DFT results

anatase (TiO₂) / B3LYP (remark: without LO-TO splitting) / highest Γ-point phonon frequency: 625 1/cm; vs experiment: highest zone-centre phonon 639 cm⁻¹ (anatase, powder, Raman)
CoIr2Te6 (space group C2/m) / r2SCAN / bulk elastic modulus: 81 GPa
C₁₃H₁₃N₃O₂ (space group P2₁, monoclinic) / r²SCAN+rVV10 / E above hull: 164 meV atom⁻¹ / E_coh per atom: 5.05 eV per atom / calculated density: 1.36 g/cm^3
Bi₃Ga₅O₁₂ (space group P1, triclinic) / HSE06 / calculated energy band gap: 3.59 eV
AgMn3(CO3)4 (space group R32) / r²SCAN+U / Ag 4d projected DOS at the Fermi level (states/eV per Ag atom): 0.28 / Mn 3d projected DOS at the Fermi level (states/eV per Mn atom): 0.72 / C 2p projected DOS at the Fermi level (states/eV per C atom): 0.018 / O 2p projected DOS at the Fermi level (states/eV per O atom): 0.24
ScTiSnC (space group P6₃mc, hexagonal) / r2SCAN / unscreened intraband plasma energy: 3.63 eV / minimum unscreened plasma energy over polarizations: 1.29 eV / lowest plasmon excitation energy: 6.86 eV / solar energy absorption of an opaque layer: 46 % / daylight transmittance of a 10 nm film: 27 % / width of the hyperbolic region: 0.00 eV
VFeNiGa (space group F-43m) / r2SCAN / net spin moment: 0.00 Bohr magnetons per atom
Fr2KGaCl6 (space group Fm-3m) / HSE06 / calculated Eg (direct): 4.89 eV / calculated band gap including spin-orbit coupling: 4.86 eV / calculated SOC-corrected minimum direct gap: 4.86 eV
CsAuZnSe₂ (space group C2/m, monoclinic), V(Zn)⁰ defect, 30-atom cell / LDA (remark: doubtful: the moment doesn't fit the electron count, so bands are partly filled on this k-mesh) / calculated widest DOS gap near the Fermi level EF: 1.653 eV / calculated energy gap between occupied and unoccupied states: 0.000 eV
Ho₂Ni₅B₄ (space group C2/m, monoclinic) / r²SCAN, with independent particles / film k at 365 nm: 2.33 / real part of the film's complex refractive index at 365 nm: 2.26
NaIn₂TiI₆ (space group P1, triclinic) / HSE06 / highest Ti on-site moment magnitude within atom-centered spheres: 0.93 μ_B
Nb₂S₂IBr (space group Imm2, orthorhombic) / r²SCAN+rVV10 / energy separation between the two highest valence bands: 0.41 eV
CoAgSb₆ (space group R3̄, rhombohedral) / PBEsol / lowest optical-branch frequency at the BZ center (negative for an imaginary mode): 40.98 1/cm
NaZnPO4 (space group I-4) / r²SCAN with spin–orbit coupling / spin-orbit-induced spin splitting in the valence band: 0.00 meV / conduction-band spin splitting Δc: 0.00 meV
hexagonal MnNiGa (space group P63/mmc), (0001) surface / RPBE / DFT (RPBE) adsorption energy for N*: -0.21 eV
Sn₂Te₃ (space group R3̄m, rhombohedral), +3.6% biaxial strain in the (0001) plane, other dimensions held / LDA / average DOS within approximately ±0.2 eV of the Fermi level: 0.573 states/eV per atom / average in-plane stress (tensile positive): 3.198 GPa